* orthorhombic CaSc5In6 (space group Immm, no. 71): r2SCAN E_above_hull 62 meV atom⁻¹, cohesion energy 3.55 eV atom⁻¹, density of states at the Fermi energy 0.53 per eV per atom, Sommerfeld parameter γ from the bare DOS at E_F 15.0 mJ/(mol K²), density ρ 5.71 g/cm3
* tetragonal ordered TiFePtGa0.5Al0.5 (space group P-4m2, no. 115): r2SCAN E_above_hull 22 meV atom⁻¹, cohesion energy 5.25 eV atom⁻¹, density of states at the Fermi energy 0.32 per eV per atom, Sommerfeld parameter γ from the bare DOS at E_F 3.04 mJ/(mol K²), density ρ 10.33 g/cm3, formation energy per atom including spin-orbit coupling -0.689 eV atom⁻¹
* amorphous B46H27N27 at 2.744 g/cm³: r2SCAN+rVV10 (remark: a learned potential made the glass; the glass is under strong stress) phonon entropy S_ph (T = 300 K) 0.523 k_B per atom, zero-point vibrational energy (ZPVE) 195 meV atom⁻¹
* orthorhombic NiCu3Ru5 (space group Imm2, no. 44): PBEsol+DMFT electronic heat capacity coefficient 27.063 mJ/(mol K²)
* tetragonal RhAg3Zn4 (space group P4/mmm, no. 123): r2SCAN E_above_hull 48 meV atom⁻¹, cohesion energy 2.65 eV atom⁻¹, density of states at the Fermi energy 0.25 per eV per atom, Sommerfeld parameter γ from the bare DOS at E_F 4.72 mJ/(mol K²), density ρ 9.56 g/cm3
* tetragonal Sc3AuZn2 (space group P4/mmm, no. 123): r2SCAN E_above_hull 4 meV atom⁻¹, cohesion energy 3.64 eV atom⁻¹, density of states at the Fermi energy 0.66 per eV per atom, Sommerfeld parameter γ from the bare DOS at E_F 9.36 mJ/(mol K²), density ρ 6.83 g/cm3, formation energy per atom including spin-orbit coupling -0.579 eV atom⁻¹
* orthorhombic SrYMg4Co2 (space group Amm2, no. 38): PBEsol+DMFT electronic heat capacity coefficient 22.312 mJ/(mol K²)
* Mg8CoSn2 (space group C2/m): r2SCAN E_above_hull 113 meV atom⁻¹, cohesion energy 2.30 eV atom⁻¹, density of states at the Fermi energy 0.39 per eV per atom, Sommerfeld parameter γ from the bare DOS at E_F 10.0 mJ/(mol K²), density ρ 3.47 g/cm3, formation energy per atom including spin-orbit coupling -0.030 eV atom⁻¹
* amorphous W-B-Nb (38 at.% B and 12 at.% Nb, balance W): r2SCAN (remark: a learned potential made the glass) DOS at E_F 0.41 per eV per atom, unrenormalized Sommerfeld coefficient γ 1.15 ×10⁻⁴ k_B/K per atom
* orthorhombic Mg5TiSn2 (space group C222, no. 21): PBEsol+DMFT electronic heat capacity coefficient 21.752 mJ/(mol K²)
* tetragonal EuIr2GeSi (space group I4mm, no. 107): r2SCAN E_above_hull 0.0 meV atom⁻¹, cohesion energy 5.92 eV atom⁻¹, density of states at the Fermi energy 0.48 per eV per atom, Sommerfeld parameter γ from the bare DOS at E_F 5.70 mJ/(mol K²), density ρ 11.96 g/cm3, formation energy per atom including spin-orbit coupling -0.909 eV atom⁻¹
* B20 CoSi: r2SCAN lowest zone-center optical phonon frequency (negative if imaginary) 207.8 cm⁻¹, mean coefficient of linear thermal expansion at T = 300 K 8.221 ppm/K, macroscopic Grüneisen parameter at 300 K 1.848, heat capacity at 300 K under constant pressure 42.50 J/(mol K), entropy S at T = 298.15 K 39.54 J/(mol K) [experimental value: linear thermal expansion coefficient = 9.8 10⁻⁶/K (300 K, dilatometry), heat capacity = 43.6 J/(mol K) (298 K), standard entropy = 10.3 cal/(mol K) (single crystal, 298 K)]